Simulation summary

GaInN$_{2}$ in R$\bar{3}$m was studied in DFT-LDA, where its calculated band gap equals 0.52 eV. Experimentally, In0.5Ga0.5N (alloy, wurtzite, P63mc) has a band gap of 1.75 eV (film, 295 K, optical absorption).
Within HSE06+D3, Ag2CdSiTe3Se in Cm is found to have a V/N of 28.5 Å³/atom.
Within SevenNet-l3i5 (machine-learned potential), AsN$_{2}$SbZr$_{4}$ in P$\bar{6}$m2 (remark: doubtful: it relaxed to a cell whose proportions differ from the given one's by over 8%) is found to have a bulk modulus B$_{0}$ of 166 GPa.
Within vdW-DF-cx, GaLa$_{2}$Rh in Amm2 is found to have an electronic density of states near the Fermi level (within about 0.2 eV) of 0.810 states/eV per atom and a ⟨v$_{F}$⟩ of 3.025 10⁵ m/s.
Within HSE06 hybrid DFT, an orthorhombic-I zirconium(IV) oxide(0 1 0) slab in Pbca (film thickness 5.0 Å) is found to have an E$_{vac}$ − E$_{CBM}$ of 3.01 eV. As measured, ZrO2 (phase not stated) has a surface electron affinity of 2.5 eV.
Within r2SCAN meta-GGA, Ge$_{6}$Mn$_{6}$Sc in P6/mmm is found to have an imaginary part of the interband dielectric function at 3 eV of 18 and an imaginary part of the interband dielectric function at 5 eV of 13.
Within r2SCAN meta-GGA, In$_{4}$LaY in F$\bar{4}$3m is found to have an electron-phonon interaction constant lambda of 0.372 and an electron mean free path at 300 K of 6.902 nm.
O$_{4}$Ra$_{2}$Si in P$\bar{3}$m1 was studied in r2SCAN meta-GGA, where its first-step mass uptake from ice equals 13.2 %.
a columbite cobalt(II) niobate(1 0 0) slab (outermost layer half a layer of Co, subsurface O, from the bulk band edges) was studied in r²SCAN+U, where its valence band maximum below the vacuum level equals 5.44 eV.
Within TM, Hf$_{2}$HgPt$_{2}$Zn in C2/m is found to have an electronic density of states near the Fermi level (within about 0.2 eV) of 0.371 states/eV per atom.
Within PET-OMat-S (machine-learned potential), Sc4NiPt2Cu in R-3m is found to have a bulk modulus B$_{0}$ of 115 GPa.
CsLiFeCrV2O9 in P21/m was studied in r2SCAN meta-GGA, where its bulk modulus B$_{0}$ equals 54 GPa.
Within r²SCAN+rVV10, the (102) surface of MgGa2SnAs4 in I-42m is found to have a valence band maximum below the vacuum level of 5.19 eV.
HgI$_{6}$In$_{2}$U in P1 was studied in HSE06 hybrid DFT, where its maximum magnitude of the atomic-sphere moment μ(U) equals 2.03 Bohr magnetons.
a Ba$_{2}$Cu$_{2}$Se$_{5}$Th(0 1 0) slab in C2/m (film thickness 6.3 Å) was studied in r²SCAN+D3(BJ)-ATM, where its E$_{vac}$ − E$_{CBM}$ equals 3.35 eV.
Within r2SCAN meta-GGA, Co$_{3}$Fe$_{2}$Mn in P4/mmm is found to have an E$_{f}$ of -0.23 eV per atom.
Neutral interstitial Cu (Cu$_{\mathrm{i}}$) in S$_{7}$SeTaW$_{3}$ in Pm (24-atom simulation cell, with respect to the elemental phases) was studied in optB88-vdW (remark: doubtful: it includes the strain energy of another functional's geometry), where its formation energy equals 0.34 eV.
Ba4Se3Te in I4/mmm (+1% uniaxial strain along [110]) was studied in r²SCAN+D3(BJ) (remark: without LO-TO splitting), where its highest Γ-point phonon frequency equals 133 cm-1.
Within r²SCAN+U, CoO$_{8}$P$_{2}$Sr$_{2}$ in P2$_{1}$/c is found to have a bulk modulus B$_{0}$ of 75 GPa.
Within r²SCAN+SOC, negative charge carriers (e⁻) in AlC$_{2}$Zr$_{3}$ MAX phase (remark: The undoped crystal's own electrons and holes change the coefficient by 10 μV/K or more up to 10²¹ per cm³ at 300 K, up to 10²¹ at 600 K and up to 10²¹ at 900 K, and the second set's often at heavier doping and lower temperature too. Those values, of which some even have their sign reversed, hang on the overlap, and on giving electrons and holes the same relaxation time. r2SCAN can close a real gap. HSE06 gives these bands no gap) is found to have a thermoelectric power at 600 K and a carrier density of 1e+18 cm⁻³ of 13 uV/K, a thermoelectric power at 600 K and a carrier density of 1e+19 cm⁻³ of 12 uV/K, a thermoelectric power at 600 K and a carrier density of 1e+20 cm⁻³ of 12 uV/K and a thermoelectric power at 600 K and a carrier density of 1e+21 cm⁻³ of 9 uV/K.
Within r2SCAN meta-GGA, a dilute B-for-Si substitution (BSi) in orthorhombic palladium monosilicide is found to have a solution energy referenced to the solute chemical potential at saturation of 1.69 eV and a ΔV of -7.1 Å³ per solute atom.
Within r2SCAN meta-GGA, Ru$_{2}$ScV in P4/mmm is found to have a modulus of rigidity (G) of 98.7 GPa, an elastic modulus of 255 GPa, a Poisson ratio (ν) of 0.29, a density of 8.38 g cm⁻³, a K of 202 GPa and a universal elastic anisotropy index of 0.26.
(O2)2Al4(F2)F14 in Pm was studied in r²SCAN+rVV10, where its E$_{f}$ equals -2.61 eV per atom.
Within r2SCAN meta-GGA, CoFeSi$_{2}$Y in I$\bar{4}$m2 is found to have a magnon energy bandwidth of 412 meV.